When tetragonal Ti4CoRh (P4/mmm, no. 123) is calculated with DFT-r2SCAN, the largest magnetic moment from the spin density integrated over an atomic sphere is 1.25 μ_B.
When tetragonal LaCo4Ge4 (I4/m, no. 87) is calculated with DFT-r2SCAN, the largest magnetic moment from the spin density integrated over an atomic sphere is 1.02 μ_B and the energy of the most stable non-altermagnetic spin configuration with respect to the most stable altermagnetic one is -120 meV per magnetic atom.
We ran DFT-r2SCAN on hexagonal Fe2HfSb (P6_3/mmc, no. 194) and found that its largest magnetic moment from the spin density integrated over an atomic sphere is 2.18 μ_B and its energy of the most stable non-altermagnetic spin configuration with respect to the most stable altermagnetic one is -228 meV per magnetic atom.
When TiVNi (P4/nmm) is calculated with DFT-r2SCAN, the largest magnetic moment from the spin density integrated over an atomic sphere is 0.59 μ_B.
When rhombohedral CrIr2Pd (R-3m, no. 166) is calculated with DFT-r2SCAN, the largest magnetic moment from the spin density integrated over an atomic sphere is 2.35 μ_B.
We ran r2SCAN+U on monoclinic Sr3CrTi2O9 (C2/m, no. 12) and found that its largest magnetic moment from the spin density integrated over an atomic sphere is 1.64 μ_B.
We ran r2SCAN+rVV10 on cubic Cs2LiYbAt6 (Fm-3m, no. 225) and found that its largest magnetic moment from the spin density integrated over an atomic sphere is 0.53 μ_B.
When monoclinic Cs2Pu2ZrS6 (C2/m, no. 12) is calculated with r2SCAN+rVV10, the largest magnetic moment from the spin density integrated over an atomic sphere is 4.69 μ_B.
We ran DFT-r2SCAN on cubic MnRuIrSn (F-43m, no. 216) and found that its largest magnetic moment from the spin density integrated over an atomic sphere is 3.91 μ_B.
We ran r2SCAN+U on NiIr2F8 (C2/m) and found that its largest magnetic moment from the spin density integrated over an atomic sphere is 1.76 μ_B.
When KPdUSe3 (Cmcm) is calculated with r2SCAN+rVV10, the largest magnetic moment from the spin density integrated over an atomic sphere is 1.65 μ_B.
When trigonal LaMo(PO4)2 (P-3m1, no. 164) is calculated with r2SCAN+U, the largest magnetic moment from the spin density integrated over an atomic sphere is 1.76 μ_B.
We ran r2SCAN+rVV10 on orthorhombic KCuPaSe3 (Cmcm, no. 63) and found that its largest magnetic moment from the spin density integrated over an atomic sphere is 0.98 μ_B.
We ran DFT-r2SCAN on tetragonal Fe2Pt9Ga (P4/mmm, no. 123) and found that its largest magnetic moment from the spin density integrated over an atomic sphere is 3.62 μ_B.
We ran DFT-r2SCAN on brannerite-type copper(II) metavanadate (C2/m, no. 12) and found that its largest magnetic moment from the spin density integrated over an atomic sphere is 0.66 μ_B. As measured, CuV2O6 (P-1) has an ordered moment of 0.72 μB (for Cu, assuming one of two possible magnetic structures, extrapolated to 0 K, by neutron diffraction, on a powder).
When GdCmS3 (Pnma) is calculated with DFT-r2SCAN, the largest magnetic moment from the spin density integrated over an atomic sphere is 6.97 μ_B and the energy of the most stable non-altermagnetic spin configuration with respect to the most stable altermagnetic one is -1.6 meV per magnetic atom.
When monoclinic FeNiAs (Pm, no. 6) is calculated with DFT-r2SCAN, the largest magnetic moment from the spin density integrated over an atomic sphere is 2.89 μ_B.
We ran DFT-r2SCAN on tetragonal BaCaLa2 (P4mm, no. 99) and found that its largest magnetic moment from the spin density integrated over an atomic sphere is 0.18 μ_B.
We ran DFT-r2SCAN on tetragonal Ti2FeIr2CuAl2 (P-4m2, no. 115) and found that its largest magnetic moment from the spin density integrated over an atomic sphere is 1.91 μ_B.
We ran r2SCAN+U on MnAl6Si4O19 (P21/m) and found that its largest magnetic moment from the spin density integrated over an atomic sphere is 2.60 μ_B.
We ran DFT-r2SCAN on tetragonal CaMnRhAs2 (I-4m2, no. 119) and found that its largest magnetic moment from the spin density integrated over an atomic sphere is 3.62 μ_B.
We ran r2SCAN+rVV10 on C8H24Cu5N34 (P-1) and found that its largest magnetic moment from the spin density integrated over an atomic sphere is 0.58 μ_B.
We ran DFT-r2SCAN on rhombohedral Mn2Co5Ga3 (R-3m, no. 166) and found that its largest magnetic moment from the spin density integrated over an atomic sphere is 3.17 μ_B.
We ran DFT-r2SCAN on orthorhombic CeRhSn2 (Cmcm, no. 63) and found that its largest magnetic moment from the spin density integrated over an atomic sphere is 1.06 μ_B and its energy of the most stable non-altermagnetic spin configuration with respect to the most stable altermagnetic one is -7.1 meV per magnetic atom.
When monoclinic Ba3Pu4O12 (C2/m, no. 12) is calculated with r2SCAN+U, the largest magnetic moment from the spin density integrated over an atomic sphere is 3.49 μ_B, the average spin splitting within 1 eV below the valence band maximum is 0.038 eV and the average spin splitting within 1 eV above the conduction band minimum is 0.005 eV.
When orthorhombic RbBa2USe5 (Immm, no. 71) is calculated with r2SCAN+rVV10, the largest magnetic moment from the spin density integrated over an atomic sphere is 1.28 μ_B.
When orthorhombic Ba4InIrO8 (Cmmm, no. 65) is calculated with DFT-r2SCAN, the largest magnetic moment from the spin density integrated over an atomic sphere is 0.83 μ_B.
We ran r2SCAN+U on kaliochalcite (KCu2H3S2O10) and found that its largest magnetic moment from the spin density integrated over an atomic sphere is 0.75 μ_B, its average spin splitting within 1 eV below the valence band maximum is 0.040 eV, its average spin splitting within 1 eV above the conduction band minimum is 0.009 eV and its energy of the most stable non-altermagnetic spin configuration with respect to the most stable altermagnetic one is 0.1 meV per magnetic atom.
When monoclinic Ca2RuF8 (C2/m, no. 12) is calculated with DFT-r2SCAN, the largest magnetic moment from the spin density integrated over an atomic sphere is 1.13 μ_B.
When tetragonal NiRh4Ir4 (I4/mmm, no. 139) is calculated with DFT-r2SCAN, the largest magnetic moment from the spin density integrated over an atomic sphere is 0.46 μ_B.
We ran r2SCAN+rVV10 on half-Heusler YbPdBi and found that its largest magnetic moment from the spin density integrated over an atomic sphere is 0.44 μ_B.
We ran DFT-r2SCAN on monoclinic CaMn3P2 (C2/m, no. 12) and found that its largest magnetic moment from the spin density integrated over an atomic sphere is 3.58 μ_B.